TM gives IrZn6 (Fm-3m) an atomic volume of 15 Å³/atom.

hybrid DFT (HSE06) predicts that a (100) film of IrSn4 (about 13 Å thick, with Pb for the outermost Sn) (remark: doubtful) has a N(E) within ~0.2 eV of EF of 0.456 states/eV per atom.

r²SCAN with HSE06 band edges gives CdSe(0001) contacted by V3Si (remark: this method failed a lab check: a barrier's change between two contacts on one III–V crystal; this method failed a lab check: a barrier's change between two nitrides or other such compounds on Si or Ge) an n-SBH of -0.305 eV and a p-SBH of 1.72 eV.

DFT (r2SCAN) gives AgZn2WO6 (P1, triclinic) an Ag 4d orbital occupancy per atom of 9.4, a centroid of the occupied Ag 4d PDOS (E_VBM = 0) of -3.32 eV, a Zn 3d orbital occupancy per atom of 9.9, a centroid of the occupied Zn 3d PDOS (E_VBM = 0) of -5.18 eV, a W 5d orbital occupancy per atom of 3.1 and a centroid of the occupied W 5d PDOS (E_VBM = 0) of -5.08 eV.

hybrid DFT (HSE06) predicts that NaNbO3 (Pna21) has a calculated direct band gap of 3.88 eV and a calculated band gap including spin-orbit coupling of 3.88 eV. Measurements on NaNbO3 (Pbcm) find a smallest direct gap of 4.45 eV (295 K, spectroscopic ellipsometry) and a band gap of 3.4 eV (photoconductivity).

DFT (r2SCAN) predicts that alpha-quartz-type GaAsO4 (P3121) has a specific heat (300 K) of 0.509 J g⁻¹ K⁻¹.

DFT (r2SCAN) predicts that eta6-Cu5Sn4 (C2) has a N(EF) with SOC of 0.32 per eV per atom.

DFT (r2SCAN) gives Ti5Fe2AlC5 (P4/mmm, tetragonal) a magnetization M of 0.0 μ_B/atom.

HISS predicts that a neutral In vacancy in a sheet of InCrS3 (20-atom cell) (remark: doubtful) has an electron affinity (EA) of 6.7 eV.

DFT-LDA predicts that DyVO4 (I41/amd) has a modulus of elasticity in shear (isotropic) of 54.8 GPa, a tensile modulus (isotropic) of 147 GPa, a ν (polycrystalline) of 0.344, a C11 of 287 GPa, a C12 of 59.1 GPa and a C13 of 96.7 GPa. As measured, it has a C11 of 242 GPa and a C12 of 50 GPa.

r²SCAN+rVV10 gives KGdThTe6 (Amm2, orthorhombic) a convex hull distance ΔE_hull of 37 meV/atom, an E_coh per atom of 4.17 eV atom⁻¹, a crystallographic density Dx of 6.15 g cm⁻³ and a formation enthalpy with spin-orbit coupling of -1.208 eV atom⁻¹.

DFT (r2SCAN) gives SrRh2InSn (P4/nmm, tetragonal) an ε2^inter(0.5 eV) of 62, an ε2^inter(0.75 eV) of 61, an ε2^inter(1 eV) of 32, an ε2^inter(1.25 eV) of 27, an ε2^inter(1.5 eV) of 21 and an ε2^inter(2 eV) of 13.